First-principles data

BaRh2Ge4S6 (Pbca), Br on S's site, site 8c at 0.0 0.55 0.0, in the growth that favours it most | r²SCAN with HSE06 band edges | formation energy with Fermi level in mid gap 0.89 eV
PdTiGe (Pnma, orthorhombic), holes in the valence band | r²SCAN + spin-orbit coupling (remark: The undoped crystal's own electrons and holes change the coefficient by 10 μV/K or more up to 10²⁰ per cm³ at 300 K, up to 10²¹ at 600 K and up to 10²¹ at 900 K, and the second set's often at heavier doping and lower temperature too. Those values hang on the overlap, and on giving electrons and holes the same relaxation time. HSE06 gives these bands no gap) | highest power factor over relaxation time (300 K) 18 ×10¹⁰ W/(m K² s) | highest power factor over relaxation time (600 K) 22 ×10¹⁰ W/(m K² s) | highest power factor over relaxation time (900 K) 15 ×10¹⁰ W/(m K² s)
Ir$_{7}$Ag (P4/mmm, tetragonal) | GFN1-xTB (tight binding) | volume 15.6 Å³/atom
AuTl$_{2}$Br$_{4}$ (P4/mmm, tetragonal) | r²SCAN+rVV10 | nearest neighbours (Au–Br) 2.57 Å | nearest neighbours (Tl–Br) 3.38 Å
AgYBaTe$_{3}$ (Cmcm, orthorhombic), Sr substitutional on Ag, in the growth limit that most favours this defect | r²SCAN+rVV10 with HSE06 band edges | formation energy with Fermi level in mid gap 2.43 eV
Rh$_{3}$HfSc$_{2}$ (Cmmm, orthorhombic) | r²SCAN | bulk modulus 154 GPa
SrCa4Zn (P4/mmm) | r²SCAN | mean Bader basin volume (Sr) 33.4 Å³ | mean Bader basin volume (Ca) 37.3 Å³ | mean Bader basin volume (Zn) 47.8 Å³
ScYSb (P4/nmm, tetragonal) | r²SCAN | bulk modulus 74 GPa
Cs$_{2}$O (P4$_{2}$/mnm, tetragonal) | ωB97X | calculated smallest direct gap 5.658 eV; vs measured: Cs2O (R-3m): smallest direct gap 2.2 eV (powder, 4.2 K, optical absorption)
VNa$_{6}$O$_{5}$Br (F-43m, cubic) | r²SCAN shifted to the HSE06 gap | onset of direct absorption at 10 per μm 5.68 eV | direct absorption at 589 nm 0.00 per μm | efficiency of an ideal solar cell 0.5 μm thick by direct absorption 0.0 %
tetragonal Rb$_5$LiO$_2$Te (P4/mmm), Mg on the Li site (Mg$_\text{Li}$) | r²SCAN+rVV10 with HSE06 band edges | zero phonon line (hole capture at charge 0) 1.18 eV | relaxation energy (hole capture at charge 0) 0.45 eV | mean phonon energy (hole capture at charge 0) 36 meV | lower bound on the Huang Rhys factor (hole capture at charge 0) 12.5 | classical barrier to nonradiative capture (hole capture at charge 0) 0.30 eV | emission peak if radiative (hole capture at charge 0) 0.73 eV
PuFeTlO$_{6}$ (P-31c, trigonal) | r²SCAN | formation energy -1.76 eV/atom
CdBeCa$_{3}$As$_{2}$S$_{2}$ (R-3m, rhombohedral) | HSE | calculated least direct gap 1.97 eV | calculated band gap with spin-orbit coupling 1.18 eV
Pt$_{4}$Pd$_{3}$Ni (C2/m, monoclinic) | r²SCAN | magnetisation 0.28 T | spin polarisation at Fermi level -22 %
HgTeCl (C2/m, monoclinic) | r²SCAN+rVV10 | energy above hull 48 meV/atom | cohesive energy 2.02 eV/atom | density 6.49 g/cm³ | formation energy with spin-orbit coupling -0.497 eV/atom
B11 AuTi (P4/nmm, tetragonal) | PET-OMAD-S (machine-learned potential) | shear modulus (Hill average) 68.87 GPa | Young's modulus (Hill average) 179.1 GPa | elastic constant C11 195.7 GPa | elastic constant C12 140.4 GPa | elastic constant C13 113.5 GPa | elastic constant C33 219.9 GPa